Tm2TeO6 (space group P42/mnm); r2SCAN meta-GGA (remark: 4f moments left out); magnetic moment per atom: 0.00 μ_B/atom
La2IrPdAs2O2 (space group P-4m2); r2SCAN meta-GGA; atomic volume: 18.6 Å³ per atom
monoclinic O12SbSe4V (space group P21/c, monoclinic); r2SCAN meta-GGA; atomic volume: 14.7 Å³ per atom
monoclinic Ge2La2Pd (space group C2/m, monoclinic); r2SCAN meta-GGA; modulus of rigidity (G): 34.8 GPa; Young's modulus: 90.5 GPa; Poisson's ratio: 0.30; mass per unit volume: 7.09 g cm⁻³; inverse volume compressibility: 74.2 GPa; universal anisotropic index: 0.39
tetragonal Ir2NiRh (space group I-4m2, tetragonal); r2SCAN meta-GGA; mass per unit volume: 17.16 g cm⁻³; average nearest-neighbor distance: 2.644 Å; length of lattice vector a: 3.739 Å; lattice parameter c: 7.561 Å; Rh-site bond length averaged over the 12 nearest neighbours: 2.653 Å
Cu (111)/Cu2O (111) (cuprite structure); r2SCAN+rVV10 with HSE06 band edges; barrier height ΦBn: 0.88 eV
triclinic Ba2O6OsPb (space group P-1, triclinic); r2SCAN meta-GGA; theoretical band gap in the semiconducting spin channel: 0.95 eV
tetragonal FMnO3Sr2 (space group P4/nmm, tetragonal), at 300 K; r2SCAN+U; phonon thermal conductivity in the a direction inside one 100 nm grain: 3.1 W m⁻¹ K⁻¹; lattice contribution to the thermal conductivity along b within one grain of size 100 nm: 3.1 W m⁻¹ K⁻¹; c-axis lattice thermal conductivity of a single 100 nm grain: 1.3 W m⁻¹ K⁻¹
Zr4TaWAu2 (space group P4/mmm), 1 + 1 superlattice; HSE06 hybrid DFT; theoretical bandgap: 0.00 eV
LaVxAs1−xO4 (x = 0.5) (space group P21/c, monoclinic), random solid solution; r2SCAN meta-GGA; atomic volume: 13.9 Å³ per atom
FeScTeO6 (space group P42nm); r2SCAN+U; dE_g/dP: 16.9 meV/GPa; theoretical bandgap volume deformation potential αV: -3.26 eV; theoretical slope of the minimum direct gap vs. ln(V/V0): -3.18 eV; fractional change in magnetic moment per fractional change in volume: 0.03; inverse volume compressibility: 193 GPa
orthorhombic B2MnV2 (space group Immm, orthorhombic); r2SCAN meta-GGA; magnetic moment per atom: 0.00 μ_B/atom
Zr18.18Al18.18O63.64 glass (at.%), Mn replacing Zr, mean over sites; HSE06 hybrid DFT (remark: this method failed its lab check; a learned potential made the glass); effective correlation energy U for charge state -1: 1.47 eV
rhombohedral AlBiTeZn (space group R3m, rhombohedral); DFT-LDA; heat of formation: -0.13 eV atom⁻¹
monoclinic BiCl6CuTl (space group C2, monoclinic); r2SCAN+U+rVV10; theoretical bandgap: 1.12 eV
hafnon (HfO4Si), P replacing Si complexed with Al replacing Si; HSE06 hybrid DFT (remark: Al_Si–P_Si(-2) has rearranged away from the named sites); Eb ((Al_Si-P_Si)^{2-} formed from Al_Si^{-} + P_Si^{-}, isolated defects minus complex): -0.17 eV
trigonal Co2Ir (space group P-3m1, trigonal); r2SCAN+rVV10; D(E) averaged from about 0.4 eV below to about 0.4 eV above EF: 1.090 states/eV per atom; highest spin moment of any atom: 1.905 Bohr magnetons
orthorhombic Ba3CaSi2 (space group Ibam, orthorhombic), Ba-on-Ca antisite defect, in the growth that favours it most; r2SCAN with HSE06 band edges; defect formation energy with EF halfway between the VBM and CBM: 0.38 eV
SeO2 (100) [P42/mbc] on Al2O3 (11-23) [R-3c]; r2SCAN+rVV10 with HSE06 band edges; valence band offset Ev(SeO2) − Ev(Al2O3): -3.25 eV; conduction band offset Ec(SeO2) − Ec(Al2O3): -6.43 eV
monoclinic CeN6Pm2Pr3 (space group C2/m, monoclinic); r2SCAN meta-GGA; real part of the dielectric function at 633 nm: 6.6; ε″(633 nm): 4.6
SiP2O7 (space group P21/c); HSE06 hybrid DFT; theoretical bandgap: 7.50 eV
monoclinic S4TaTc (space group Pm, monoclinic); r2SCAN+rVV10; distance to the convex hull: 0.0 meV atom⁻¹; cohesive energy (E_coh): 5.60 eV atom⁻¹; mass per unit volume: 6.14 g cm⁻³; formation energy per atom including spin-orbit coupling: -1.048 eV atom⁻¹
tetragonal La2MgTe4 (space group I-42d, tetragonal); HSE06 hybrid DFT; optical dielectric constant: 9.82; refractive index n: 3.13; birefringence: 0.008; sub-bandgap reflectance: 0.266; αe: 39.2 Å³ per formula unit
C40 CrSi2 (space group P6222), Te substituting for Cr, 4.17% Te; HSE06 hybrid DFT; theoretical widest DOS gap near the Fermi level EF: 0.648 eV; theoretical E_LUMO − E_HOMO: 0.648 eV [experiment: undoped CrSi2 (P6222): band gap = 0.35 eV]
orthorhombic Sc2Zn (space group Cmcm, orthorhombic); r2SCAN meta-GGA; DOS at the Fermi level: 1.03 per eV per atom
NaI3O8 (space group P-4), Mg on Na's site, site 1c at 0.5 0.5 0; r2SCAN with HSE06 band edges; (+/−) thermodynamic transition level above the valence band edge: 2.71 eV; (+/−) thermodynamic transition level below the conduction band edge: 1.94 eV
wurtz-stannite Cu2HgSe4Si; a search for surface states (r2SCAN) (remark: may differ on a face or cut of like energy; a narrow gap among heavy atoms, without spin-orbit coupling); theoretical Eg(surface, semilocal): 0.31 eV
crystalline NbTiN2/a-Al2O3 gate stack, with 4.5 interfacial O atoms per nm²; r2SCAN meta-GGA (remark: a learned potential made the glass); work function Φ of the detached electrode: 5.887 eV
rhombohedral H6RhSm (space group R-3m, rhombohedral); r2SCAN meta-GGA; nearest-neighbour bond length d(Rh–H): 1.63 Å; nearest-neighbour bond length d(Sm–H): 2.48 Å
MgSe (100) [Fm-3m]/Ba2Bi2O5 (100) [P21/c] junction; r2SCAN+rVV10; ideal work of separation: 0.635 J m⁻²; minimum interfacial distance: 1.95 Å; interface dipole Δ: 0.882 eV
rhombohedral Ba3Pd8Sr (space group R3m, rhombohedral); r2SCAN meta-GGA; plasma frequency: 2.19 eV; Fermi velocity vF (rms): 3.48 ×10⁵ m/s; ρ0λ product: 44.9 ×10⁻¹⁶ Ω m²; lowest free-carrier plasma energy: 2.15 eV; ħω_p (max): 2.27 eV; ρλ product along the best axis: 39.8 ×10⁻¹⁶ Ω m²
Ca5Rh2Sn (space group I4/mcm); r2SCAN meta-GGA; ratio of absorption cross-section to particle volume for a small sphere suspended in water at wavelengths of 400 to 700 nm: 20 μm²/μm³; ratio of absorption cross-section to particle volume for a small sphere suspended in water at wavelengths of 700 to 1350 nm: 5.7 μm²/μm³